Calculated properties

Calculations on Zn_i diffusion in ordered ferroelectric HZO (2+ charge state) with CCSD(T) embedded in RPA+ (remark: this method missed its lab check) yield an E_m along [1 0 0] of 1.68 eV. Calculations on Ag4LaSc3 (P4/mmm, tetragonal) with r2SCAN yield a La 5d contribution to N(E_F) in states per eV per La atom of 0.97, a La 4f contribution to N(E_F) in states per eV per La atom of 0.12, a Sc 3d contribution to N(E_F) in states per eV per Sc atom of 0.99 and an Ag 4d contribution to N(E_F) in states per eV per Ag atom of 0.057. With r2SCAN, we obtain for AgLa4Ru2 (P1, triclinic) an electronic DOS at the Fermi energy of 0.75 per eV per atom. Calculations on a S_C-Va_C pair in cubic diamond (carbon) with HSE06 yield a total magnetic moment in charge state 0 of 0 Bohr magnetons, a total magnetic moment in charge state -1 of 1 Bohr magnetons and a total magnetic moment in charge state -2 of 0 Bohr magnetons. Calculations on AgIn2LiSSe3 (P1, triclinic) with MACE-MPA-0+D3(BJ) (machine-learned potential) yield a cell volume per atom of 25.7 Å^3/atom. With r²SCAN+SOC, we obtain for Cl8Li3Na5 (R-3m, rhombohedral) a valence-band spin-splitting energy of 0.00 meV, a valence-band linear Rashba/Dresselhaus spin-splitting coefficient of 0.00 eV Å, a SOC-induced conduction-band spin splitting of 0.00 meV and a spin-splitting parameter α of the conduction band of 0.00 eV Å. Calculations on Co7B3 (P63mc) with r2SCAN yield a d_NN(Co–B) of 2.01 Å. With r2SCAN, we obtain for AgNa3Pd2Te4 (Pmn2_1, orthorhombic) a high-frequency dielectric constant ε_∞ (r2SCAN) of 11.11. With r²SCAN shifted to the HSE06 gap, we obtain for H2Na3O6Pu (Fdd2, orthorhombic) a refractive index at 589 nm for light polarized along a of 1.80, a n (E ∥ b, λ = 589 nm) of 1.87 and a RI at 589 nm (along c) of 1.94. Calculations on interstitial Si in Zr3SiO8 (I-42m) (in the growth that favours it most) with r²SCAN with HSE06 band edges (remark: further charges may be stable) yield a defect formation energy at mid-gap of 0.26 eV. Calculations on N8Sc5TiZr2 (I4/mmm, tetragonal) with r2SCAN yield a formation energy of -2.11 eV/atom. Calculations on a-Hf0.51Al0.34La0.15O1.75 with r²SCAN+rVV10 (remark: a learned potential made the glass) yield a Cahill-Pohl minimum thermal conductivity at 300 K of 0.99 W/m·K, a κ_min (Cahill-Pohl, high-T limit) of 1.1 W/m·K, a longitudinal wave velocity of 5.22 km s⁻¹ and a transverse sound speed c_T of 2.76 km s⁻¹. With r²SCAN+rVV10, we obtain for C6H14ClGdN10O7 (P-1) a net magnetic moment μ of 0.18 Bohr magnetons per atom. With MACE-MPA-0 (machine-learned potential), we obtain for CuPtTiW (Pmmm, orthorhombic) (remark: doubtful: it relaxed to a cell whose proportions differ from the given one's by over 8%; without LO-TO splitting) a maximum zone-center phonon frequency (no LO-TO splitting) of 242 cm^-1. Calculations on PtGe2 (platinum digermanide) (Pnnm, orthorhombic) with MS-B86bl yield a cell volume per atom of 17.5 Å^3/atom. Experimentally, it has a volume of 17.39 Å³/atom (diffraction). With r²SCAN+SOC, we obtain for electrons in C4H14Li2O12P4 (C2/c, monoclinic) a maximum PF/τ at 300 K of 3.6 ×10¹⁰ W/(m K² s), a maximum PF/τ at 600 K of 9.8 ×10¹⁰ W/(m K² s) and a maximum PF/τ at 900 K of 16 ×10¹⁰ W/(m K² s). With r2SCAN, we obtain for Mg3Pd4Sn (I4/mmm) a 450 nm reflectance of 32 %, a 550 nm reflectance of 53 %, a 633 nm reflectance of 72 % and a 650 nm reflectance of 75 %. With r²SCAN+rVV10, we obtain for Fm-3m Cs2PbCl6(110) on F-43m ZnTe(110) a separation work of 0.50 J/m^2, a smallest cross-interface atomic separation of 2.23 Å and an interface dipole (ID) of 0.57 eV. With r²SCAN+rVV10, we obtain for NdHg(100) grown on Cu2ZnSiTe4(001) (remark: this method failed a lab check: work of separation) a separation work of 2.33 J/m^2. With r2SCAN, we obtain for FeSc4Zn (C2/c, monoclinic) a mean Bader basin volume V_Bader of Sc of 15.4 Å³, a mean Bader basin volume V_Bader of Fe of 26.8 Å³ and a mean Bader basin volume V_Bader of Zn of 35.0 Å³. With r²SCAN+SOC, we obtain for FeNbTe3 (P21/m) a magnetocrystalline anisotropy energy per unit volume of 0.20 MJ/m³ and a magnetocrystalline energy of 0.16 meV per magnetic atom. With r²SCAN+U, we obtain for La2MgFeO6 (C2/m) a net magnetic moment μ of 0.00 Bohr magnetons per atom. With r²SCAN+rVV10 with HSE06 band edges, we obtain for Pnma CaZrO3(001) on Fd-3m ZnGa2O4(110) a VBO (film − the substrate) of 0.09 eV and a CBO (film − the substrate) of 1.31 eV. With HSE06, we obtain for IrSe2 (P42/mnm) (remark: without LO-TO splitting) a maximum zone-center phonon frequency (no LO-TO splitting) of 289 cm^-1. Calculations on VCr2Ru5 (Fmm2) with r2SCAN yield a bulk modulus K of 252 GPa. With r²SCAN with HSE06 band edges, we obtain for Va_Cd in CdCsH5Rb2 (I4/mcm, tetragonal) (chemical potential limit: equilibrium with host decomposition phases) a defect formation energy at mid-gap of 1.38 eV. Calculations on a largely disordered Zn3Mo electrode on a-Al2O3, interfacial oxygen 4.5 nm⁻² with r²SCAN with HSE06 band edges (remark: a learned potential made the glass; doubtful) yield a Φ_Bp of 3.628 eV. Calculations on Mg2S4SeZn3 (I-4m2, tetragonal) with r2SCAN yield a cell volume per atom of 21.4 Å^3/atom. Calculations on Cu9LaNi2 (I4_1/amd, tetragonal) with r2SCAN yield a lightness (L*) of 82, a CIELAB a* (+ red, − green) of 2, a yellowness (b*) of 2 and a CIELAB chroma C* of 3. With r2SCAN, we obtain for a random alloy of Cr0.5Fe1.5B (I4/mcm) (remark: The cell didn't keep the structure that is given, since the atoms of one kind of site moved 0.09 Å together, so its values are those of a distorted form) a ΔE_mix of 49.8 meV per atom, an Ω (regular solution model) of 0.399 eV per shared site, a net spin magnetization of 1.13 Bohr magnetons per atom, a ρ_calc of 7.26 g cm⁻³ and a relative volume deviation from Vegard's law of 0.3 %. Calculations on Cu3Mn (Pm-3m, cubic) with r2SCAN yield a bulk modulus K of 136 GPa. Calculations on Fe_V in Pt2S6V (P-3m1, trigonal) (1 in every 4 substituted) with PBEsol+DMFT yield a largest long-lived d-shell local moment in the paramagnetic state of 1.973 Bohr magnetons and a maximum equal-time d-shell moment of 2.381 Bohr magnetons.